[r2SCAN] Sr2ZnHfS5 (No. 36): mean Bader effective charge Q_B of Sr = 1.55 e, mean Bader effective charge Q_B of Zn = 0.92 e, mean Bader effective charge Q_B of Hf = 2.27 e, mean Bader effective charge Q_B of S = -1.26 e
[r2SCAN] Zr2Rh2Al (No. 71): interband contribution to ε_2 at 3 eV = 17, interband contribution to ε_2 at 5 eV = 10
[r2SCAN] Y5MgSe6 (C2/m): number of electrons in occupied 4d states per Y atom = 2.2, number of electrons in occupied 4p states per Se atom = 4.7, occupied Se 4p band centre relative to E_F = -5.20 eV
[r2SCAN] SnGe3B12 (No. 44): modulus of rigidity (G) = 122 GPa, elastic modulus (E) = 286 GPa
[r²SCAN with HSE06 band edges] MgSeO4 (No. 62), Cu dopant on a Mg site (CuMg) (remark: further charges may be stable): no. of unpaired electrons for defect charge +1 = 2, no. of unpaired electrons for defect charge 0 = 1, no. of unpaired electrons for defect charge -1 = 0.00
[r2SCAN] L11 CoPt: Re(ε) at 633 nm = -15, imaginary part of the relative permittivity at 633 nm = 29
[r²SCAN+rVV10] antifluorite K2PtBr6 (remark: has imaginary modes; without LO-TO splitting): highest optical phonon frequency at Γ = 239 cm-1 [experiment: highest zone-centre phonon = 251 cm⁻¹ (cubic, powder, infrared and INS)]
[r²SCAN+U] Yb2V2O7 pyrochlore: net magnetization = 0.00 μB/atom [experiment: saturation moment per atom = 0.487 μB (pyrochlore, 4.2 K, fields up to 1.5 T)]
[r²SCAN+U] Sr2NiTeO6 (No. 14): electric field gradient (EFG) V_zz at strontium nuclei = -3.66 ×10²¹ V/m², EFG asymmetry parameter η at the Sr site = 0.47, magnitude of the Sr quadrupole coupling constant = 27.0 MHz, highest Sr NQR frequency = 4.41 MHz, electric field gradient (EFG) V_zz at nickel nuclei = 0.199 ×10²¹ V/m², EFG asymmetry parameter η at the Ni site = 0.84
[r²SCAN+rVV10 shifted to the HSE06 gap] Cs3SrPb2Cl9 (No. 164): absorption threshold for vertical transitions at α = 1 μm⁻¹ = 4.27 eV, calculated absorption onset energy minus bandgap = 0.09 eV, absorption threshold for vertical transitions at α = 10 μm⁻¹ = 4.55 eV, direct-transition absorption coefficient α(589 nm) = 0.00 per μm, ideal solar cell efficiency for a 0.5 μm thick absorber with direct absorption only = 0.0 %
[r²SCAN with HSE06 band edges] GaVO4 (No. 63), O vacancy (Vac_O), site 8f at 0 0.24 0.03, in the growth that favours it most (remark: further charges may be stable): formation energy (charge +1, Fermi level at VBM) = -0.18 eV, formation energy (charge 0, Fermi level at VBM) = 3.23 eV, formation energy (charge -1, Fermi level at VBM) = 6.97 eV
[HSE06] CsPbPSe4 (Pnma): calculated E_g (direct) = 2.42 eV, calculated band gap in the presence of spin-orbit coupling = 2.19 eV, calculated direct band gap with SOC = 2.24 eV [experiment: band gap = 2.08 eV (orthorhombic)]
[r2SCAN] Ca2Rh2Ga3Sn (No. 8): PDOS(E_F) of calcium 3d orbitals per eV per atom of Ca = 0.30, PDOS(E_F) of rhodium 4d orbitals per eV per atom of Rh = 0.47, PDOS(E_F) of gallium 4s orbitals per eV per atom of Ga = 0.052, PDOS(E_F) of gallium 4p orbitals per eV per atom of Ga = 0.43, PDOS(E_F) of tin 5s orbitals per eV per atom of Sn = 0.049, PDOS(E_F) of tin 5p orbitals per eV per atom of Sn = 0.42
[r2SCAN] LuHfN2 (Fd-3m), neutral N vacancy: change in total supercell magnetisation on introducing a vacancy = 0.00 μB
[r2SCAN] TiTa3B4 (No. 25): nearest-neighbour B–B distance = 1.86 Å, Ti–B nearest-neighbor distance = 2.37 Å, Ta–B nearest-neighbor distance = 2.38 Å
[r2SCAN] AlGaSb2O8 (No. 3): minimum first-shell distance around O = 1.895 Å, distance from O to its farthest first-shell neighbor = 2.065 Å
[r²SCAN+SOC] HgAsP (No. 156) (remark: The undoped crystal's own electrons and holes change the coefficient by 10 μV/K or more up to 10¹⁹ per cm³ at 600 K and up to 10¹⁹ at 900 K, and the second set's often at heavier doping and lower temperature too. Those values, of which some even have their sign reversed, hang on the gap, and on giving electrons and holes the same relaxation time. r2SCAN usually makes a gap too narrow. HSE06 gives these bands a gap of 0.61 eV): intrinsic conductivity per unit relaxation time (σ/τ) at T = 300 K = 0.0010 ×10¹⁸ per Ω m s, intrinsic conductivity per unit relaxation time (σ/τ) at T = 600 K = 0.21 ×10¹⁸ per Ω m s, intrinsic conductivity per unit relaxation time (σ/τ) at T = 900 K = 1.6 ×10¹⁸ per Ω m s
[HSE06] Zr2S (No. 194): mean density of states in a window of roughly ±0.2 eV centred on E_F = 0.261 states/eV per atom
[rev-vdW-DF2] Y2Te3 (No. 10): ΔH_f = -1.38 eV atom⁻¹
[r2SCAN] Ni2AuAl2 (No. 127): bulk modulus = 167 GPa
[r²SCAN+U] MgCoSn2V3(PO4)6 (No. 1): electron mass 14° off the c-axis = 37 m_e
[PBEsol] ErPdSb (F-43m): unit-cell edge length a = 6.463 Å [experiment: a = 6.472 Å (single crystal, single-crystal X-ray diffraction)]
[r²SCAN+rVV10 shifted to the HSE06 gap] Cs2Cu2TiSe4 (No. 132): RI (long-wavelength limit) = 2.39, electronic part of the relative permittivity (ε_el) = 5.70, refractive index at a wavelength of 589 nm = 2.60, zero-frequency electronic birefringence Δn(0) = 0.173, refractive-index anisotropy at 589 nm = 0.251, absorption threshold for vertical transitions at α = 1 μm⁻¹ = 2.72 eV
[r²SCAN+U] KCeCu2F8 (No. 97): Cu–F nearest-neighbor distance = 1.90 Å, Ce–F nearest-neighbor distance = 2.38 Å, K–F nearest-neighbor distance = 2.64 Å
[r²SCAN+rVV10] C12H8Br2CoN4 (P-1): N_V (300 K) = 1.5e+20 cm^-3, ΔE to next VB (same spin) = 0.04 eV, energy distance to the opposite-spin VBM = 0.04 eV
[r²SCAN+rVV10] Ba2PdCu (R3m): product of resistivity and electron mean free path along the least favourable axis = 21.4 ×10⁻¹⁶ Ω m²
[r²SCAN+rVV10] C14H14I2N2O2Pt (P21/c): number of electrons in occupied 2p states per C atom = 2.6, centre of gravity of the occupied C 2p states with respect to the top of the valence band = -5.78 eV, number of electrons in occupied 2p states per O atom = 4.6, centre of gravity of the occupied O 2p states with respect to the top of the valence band = -4.27 eV, number of electrons in occupied 5p states per I atom = 5.4, centre of gravity of the occupied I 5p states with respect to the top of the valence band = -1.57 eV
[r²SCAN+SOC] CsNa2BO3 (No. 59), holes in the valence band: Seebeck coefficient S at T = 600 K and doping concentration 1e+18 cm⁻³ = 806 μV/K, Seebeck coefficient S at T = 600 K and doping concentration 1e+19 cm⁻³ = 608 μV/K, Seebeck coefficient S at T = 600 K and doping concentration 1e+20 cm⁻³ = 410 μV/K, Seebeck coefficient S at T = 600 K and doping concentration 1e+21 cm⁻³ = 213 μV/K
[r2SCAN] TaW3 (Immm): TCR at 300 K = 0.37 % per K, electrical resistivity at 77 K = 0.58 μΩ cm, lowest 8 nm nanowire resistivity among the three axes at 300 K = 17 μΩ cm, current-weighted carrier mean free path ℓ (300 K) = 28 nm, τ_Drude (300 K) = 27 fs, carrier thermal conductivity at 300 K according to the Wiedemann–Franz law = 170 W/(m·K)
[r²SCAN+rVV10] C30H30CoN4O10 (No. 2): cobalt site moment = 2.53 μB
[r²SCAN+U+rVV10] α-VTeO4, at 600 K: grain-interior phonon thermal conductivity parallel to a at 100 nm grain size = 1.7 W/(m·K), b-axis κ_ph within one 100 nm crystallite = 1.9 W/(m·K), lattice thermal conductivity along the c axis within a single 100 nm grain = 3.7 W/(m·K)
[r2SCAN] La8FeGa2 (No. 12): net magnetization = 0.00 μB/atom